At the PBEsol level, SrCuTeF in P4/nmm (+1.2% uniaxial strain along [100]) shows an ε(0) of 13.9.
At the PBEsol level, cubic barium zinc tungstate (Ba₂ZnWO₆) in Fm3̄m (remark: without LO-TO splitting) shows a highest Γ-point phonon frequency of 808 cm⁻¹. Experiment gives Ba2ZnWO6 (Fm-3m) a highest zone-centre phonon of 822 cm⁻¹ (powder, Raman).
At the HSE06 level, LaAcO2Se in I4mm shows a calculated energy band gap of 3.47 eV.
At the r²SCAN+rVV10 level, InSe (0001) [R3m]/Sr₂SnS₄ (010) [Ama2] shows a work of interfacial separation of 0.24 J m⁻², a shortest nearest-neighbour distance across the interface of 3.11 angstrom and an interface dipole Δ of 0.18 eV.
At the r²SCAN+rVV10 level, tetragonal BiLa₄Te₇ in P4̄m2 shows a ⟨ε_2^inter⟩ (800–2500 nm) of 2.0.
According to r2SCAN, cubic W₃Nb in Fm3̄m has an interband imaginary permittivity ε″ at 3 eV of 21 and an interband imaginary permittivity ε″ at 5 eV of 22.
According to r2SCAN, triclinic NbZnF₆ in P1̄ has a Weiss temperature of -0.90 K.
According to r²SCAN+rVV10, AlInP₂ (112) [P4̄m2] [zincblende (110)] grown on Si (110) [Fd3̄m], coincidence cell 2 (remark: not checked against measurements) has a valence band discontinuity ΔE_v (positive if higher in AlInP₂) of -0.46 eV and a conduction band discontinuity ΔE_c (positive if higher in AlInP₂) of 0.60 eV.
At the r²SCAN+U level, trigonal Pu₂ScBa₃O₉ in P3m1 shows an average volume per atom of 15.9 Å3/atom.
According to r²SCAN+U, SrMnSeO6 in P312 has an average second-order on-site IFC of Sr atoms of 106 N/m, an average second-order on-site IFC of Mn atoms of 515 N/m, an average second-order on-site IFC of Se atoms of 641 N/m and an average second-order on-site IFC of O atoms of 252 N/m.
At the PBEsol level, NaSbS in P21/m shows an arithmetic mean of the Voigt and Reuss shear moduli of 8.38 GPa, a Hill-averaged Young's modulus of 22.07 GPa, a ν_VRH of 0.317, a longitudinal wave velocity of the polycrystalline aggregate of 3.001 km s⁻¹, a v_t (polycrystal) of 1.554 km s⁻¹ and a Debye temperature Θ_D from the average sound velocity of 170.1 K.
According to r²SCAN+rVV10 with HSE06 band edges, PtAl (100) [P2₁3] on Sc₄C₃ (100) [I4̄3d] (remark: this method failed a lab check: a barrier's change between two metals on one substrate) has an n-SBH of 0.61 eV and a p-SBH of 0.36 eV.
At the r²SCAN+rVV10 with HSE06 band edges level, V_Al in cubic AlIn₃Sb₄ in P4̄3m shows an E_ZPL (electron capture, initial charge -2) of 0.56 eV, a reorganisation energy λ for electron capture by a centre of charge -2 of 0.10 eV, an average phonon energy for electron capture in charge state -2 of 15 meV, a lower bound on the electron–phonon coupling strength (Huang–Rhys S) for electron capture at defect charge -2 of 7.1, a classical energy barrier to non-radiative electron capture by the defect in charge state -2 of 0.50 eV and a luminescence band maximum for radiative capture of an electron by the defect with charge -2 of 0.45 eV.
According to r2SCAN, the (100) surface of LaTiIr2Ga in I-4m2 (6.1 Å film) has a surface formation energy of 1.53 J m⁻².
According to r²SCAN+rVV10, Au (110) [Fm3̄m]/Sb₂Se₃ (100) [Pnma] (remark: this method failed a lab check: work of separation) has a work of interfacial separation of 0.84 J m⁻².
According to LDA, a (112̄0)-oriented surface of rhombohedral NbRbCl₆ in R3̄ (14.1 Å film) has an E_vac − E_VBM of 7.62 eV.
According to r2SCAN, tetragonal AgMgLa₂ in P4/mmm has a La 5d contribution to N(E_F) in states per eV per La atom of 1.52, a La 4f contribution to N(E_F) in states per eV per La atom of 0.11 and an Ag 4d contribution to N(E_F) in states per eV per Ag atom of 0.098.
According to HSE06, monoclinic Mn₄BeSe₂Te₃ in Cm (remark: not the ground state) has an average volume per atom of 27.9 Å3/atom.
At the r²SCAN+rVV10 level, tetragonal Mg₂BaAs₂ in I4/mmm shows a magnitude of C_Q(Mg) of 1.90 MHz, a highest nuclear quadrupole resonance frequency of magnesium of 0.569 MHz, a principal EFG component V_zz at the As site of 0.91 ×10²¹ V/m², an As-site field-gradient asymmetry parameter of 0.00, a magnitude of C_Q(As) of 6.83 MHz and a highest nuclear quadrupole resonance frequency of arsenic of 3.42 MHz.
According to r2SCAN, tetragonal Ni₂PdRhGe₂ in P4mm has an average volume per atom of 13.2 Å3/atom.
According to r²SCAN+rVV10, the (100) surface of Mg4TeSe2S in P-4m2 has a surface formation energy of 0.59 J m⁻².
At the r²SCAN+rVV10 with HSE06 band edges level, Rh (100) [Fm3̄m] on Ca₄Al₆O₁₃ (100) [I4̄3m] (remark: this method failed a lab check: a barrier's change between two metals on one substrate) shows an n-SBH of 3.26 eV and a p-SBH of 2.34 eV.
According to r2SCAN, tetragonal CrAl₂S₄ in I4̄ (at 300 K) has a phonon frequency at 50% of cumulative κ_lat (grain size 100 nm) of 68 cm⁻¹ and a phonon frequency at 90% of cumulative κ_lat (grain size 100 nm) of 165 cm⁻¹.
According to r²SCAN+rVV10, Pb3SrTa2O9 in P63/m has an average volume per atom of 15.8 Å3/atom.